Calculated properties

| Crystal | Space group | measured | Functional | Remark | Bulk modulus K [GPa] |
|---|---|---|---|---|---|
| Li2SiF6 | No. 150 | - | r2SCAN meta-GGA | - | 53 |
| RbTaSI2Cl2 | C2 | - | r2SCAN meta-GGA | - | 7 |
| Ag2SnSeSTe | No. 9 | - | SevenNet-0+D3(BJ) (machine-learned potential) | - | 48 |
| Y6MgAl5 | No. 65 | - | r2SCAN meta-GGA | - | 63 |
| Ti12SiN16 | No. 217 | - | r2SCAN meta-GGA | - | 261 |
| Ca2TiO(PO4)2 | Cc | - | r2SCAN meta-GGA | - | 108 |
| GeSnSTe | No. 11 | - | PET-OMAD-S (machine-learned potential) | - | 43 |
| Ir7Rh3 | C2/m | - | DFT (PBEsol) | - | 362 |
| NiCu3 | No. 12 | - | r2SCAN meta-GGA | - | 180 |
| rock-salt ThAs | - | bulk modulus = 118 GPa (high-pressure X-ray diffraction) | r²SCAN+rVV10 | - | 109 |
| CaMnNiP2 | No. 119 | - | r2SCAN meta-GGA | - | 83 |
| CsCl-type GdAu | - | - | r2SCAN meta-GGA | - | 89 |
| Zr3Ni6Zn2 | No. 229 | - | r2SCAN meta-GGA | - | 153 |
| Pu2InSi | P4/mmm | - | r2SCAN meta-GGA | not the ground state; doubtful | 63 |
| Ba3TiO4(O2) | R3c | - | r2SCAN meta-GGA | - | 60 |
| Hf3SnC | No. 63 | - | r2SCAN meta-GGA | - | 144 |
| NbMoPt4 | No. 47 | - | DFT (PBEsol) | - | 289 |
| Ga5N3S3 | No. 25 | - | PET-OMAD-S (machine-learned potential) | - | 101 |
| LuIn2S4 | No. 74 | - | r²SCAN+rVV10 | - | 64 |
| ScCo6Si6 | No. 191 | - | r2SCAN meta-GGA | - | 212 |
| MgAg3 | No. 194 | - | r2SCAN meta-GGA | - | 88 |
| Y2Pd2Au | No. 127 | - | r2SCAN meta-GGA | - | 100 |
| CeMg3 | No. 225 | - | r2SCAN meta-GGA | - | 37 |
| Ag2NiRhO4 | P2/m | - | r²SCAN+U | - | 146 |
| Li3Pd2Ga3 | No. 160 | - | r2SCAN meta-GGA | - | 88 |
| MgTc | No. 221 | - | r²SCAN+rVV10 | - | 108 |
| Ca4RhAg3 | R-3m | - | r2SCAN meta-GGA | - | 47 |
| V3CoNi2Si3 | P21/c | - | r2SCAN meta-GGA | - | 173 |
| Zn4InAs3 | No. 166 | - | r2SCAN meta-GGA | - | 43 |
| CsTe2O6 | No. 166 | - | r2SCAN meta-GGA | - | 116 |
| Ba3ThSe7 | Imm2 | - | r²SCAN+rVV10 | - | 44 |
| CdAsP | No. 24 | - | r2SCAN meta-GGA | - | 48 |